VGeSb (I4mm), on the lattice of VGeAs / N12 / lowest Γ-point phonon frequency excluding acoustic modes (imaginary reported as negative): 209.8 cm⁻¹
titanium oxide Ti6O (P-31m), (0001) surface, half a layer of O termination above 3 Ti / r2SCAN meta-GGA / surface formation energy: 2.1 J/m2
rubidium yttrium scandium selenide Rb3Y2ScSe6 (C2/m) / r²SCAN+rVV10 / NN Sc–Se separation: 2.76 Å / NN Y–Se separation: 2.87 Å / NN Rb–Se separation: 3.36 Å
sodium rhodium zirconium oxide NaRhZrO4 (Imma), Zr vacancy, in the growth that favours it most / r²SCAN with HSE06 band edges / defect formation energy ΔHD,q (q = -2, EF = EV): 4.22 eV / defect formation energy ΔHD,q (q = -3, EF = EV): 6.16 eV / defect formation energy ΔHD,q (q = -4, EF = EV): 8.32 eV
ZrFeCoSn intermetallic (F-43m) / r²SCAN + spin-orbit coupling / orbital magnetic moment of cobalt with spins along c: 0.054 μ_B / Co orbital moment for magnetization along the a axis: 0.058 μ_B
Mg3Cd3Se5Te (P3m1), -2.4% uniaxial strain along [0001] / MACE-MPA-0 (machine-learned potential) / lowest Γ-point phonon frequency excluding acoustic modes (imaginary reported as negative): 23.46 cm⁻¹
Nb3WSe8 homobilayer / r²SCAN+rVV10 / out-of-plane interlayer force constant per unit area: 76.9 GPa/nm / shear-mode force constant per unit area: 19.4 GPa/nm / van der Waals gap (nucleus to nucleus): 3.07 Å
ScZrZn2 (P4/mmm), (110) surface, 9.2 Å film / HSE06 hybrid DFT / computed energy band gap: 0.0 eV
ordered Sc0.5In0.5BN2 (P4/mmm) / RPA@r²SCAN / formation energy from the elements: 0.7 eV/atom
yttrium cobalt palladium carbide Y2CoPdC (P4/mmm) / r2SCAN meta-GGA / slope of ln(magnetic moment) vs. ln(volume): 2.38 / incompressibility K: 115 GPa
SrZn intermetallic (Pnma) / r2SCAN meta-GGA / formation energy from the elements: -0.2 eV/atom
ordered CdIn1.2Al0.8S4 (I-4) / r²SCAN+rVV10 / incompressibility: 39 GPa
PtPS (P213) / r2SCAN meta-GGA / DOS at EF with SOC: 0.34 per eV per atom / E_coh (SOC): 4.32 eV/atom
a-Si35.6B6.8O9.8N47.8 / r2SCAN meta-GGA (remark: a learned potential made the glass) / DC dielectric constant: 7.419
holmium cadmium rhodium oxide HoCdRhO4 (Imma) / r2SCAN meta-GGA / Pugh's ductility index (B/G): 3.88 / speed of sound (longitudinal): 4.85 km/s / transverse sound velocity: 2.13 km/s / mean acoustic wave velocity: 2.40 km/s / TD: 301 K / minimal lattice thermal conductivity (k_min): 0.90 W/m·K
P4/nmm LaSF(101) with a Fm-3m Cu(100) overlayer, lattice match 3 / r²SCAN+rVV10 / minimum distance across the interface d_min: 2.27 Å / interface dipole: 0.244 eV
rubidium copper chloride Rb2CuCl3 (Pnma), holes / HSE06 + spin-orbit coupling (remark: The holes are so heavy that they may hop rather than move in bands, which the calculation assumes) / S (300 K, doping 1e+18 cm⁻³): 761 uV/K / S (300 K, doping 1e+19 cm⁻³): 563 uV/K / S (300 K, doping 1e+20 cm⁻³): 364 uV/K / S (300 K, doping 1e+21 cm⁻³): 159 uV/K
Ba5Ru2O9(O2) (C2/c) / r2SCAN meta-GGA / Ba 5p orbital occupancy per atom: 5.9 / occupied Ba 5p band centre relative to the VBM: -11.41 eV / Ru 4d orbital occupancy per atom: 5.6 / occupied Ru 4d band centre relative to the VBM: -4.12 eV / O 2p orbital occupancy per atom: 5.0 / occupied O 2p band centre relative to the VBM: -2.74 eV
silver thioantimonite (Ag3SbS3) (P21/c), electrons / HSE06 + spin-orbit coupling / S (600 K, doping 1e+18 cm⁻³): -672 uV/K / S (600 K, doping 1e+19 cm⁻³): -474 uV/K / S (600 K, doping 1e+20 cm⁻³): -281 uV/K / S (600 K, doping 1e+21 cm⁻³): -110 uV/K
ordered Mg0.5Cd0.5Te0.75Se0.25 (C2) / DD-r²SCANH with spin-orbit coupling / computed energy band gap: 2.6 eV
α-zirconium (P63/mmc) / r²SCAN+rVV10 / aggregate shear modulus: 41.3 GPa / polycrystalline Young's modulus E: 108 GPa / isotropic Poisson's ratio: 0.313 / elastic tensor component C11: 156 GPa / elastic tensor component C12: 64.5 GPa / elastic tensor component C13: 64.8 GPa; vs measured: shear modulus 35.2 GPa (298 K), Young's modulus 94.5 GPa (hexagonal, 298 K), Poisson's ratio 0.35 (α), C11 144 GPa, C12 72.8 GPa (hcp, single crystal, 298 K), C13 67 GPa (experimental value quoted from Landolt-Börnstein)
AgNiSbS3 (P212121) / HSE06 hybrid DFT / computed energy band gap: 1.7 eV
lithium manganese iodide Li5MnI8 (Cmmm) / r²SCAN+U+rVV10 / Bader volume averaged over Li sites: 4.1 Å³ / Bader volume averaged over Mn sites: 12.8 Å³ / Bader volume averaged over I sites: 47.2 Å³
calcium tin fluoride Ca4Sn2F (I4/mmm) / r2SCAN meta-GGA / NN Ca–F separation: 2.33 Å / NN Ca–Sn separation: 3.26 Å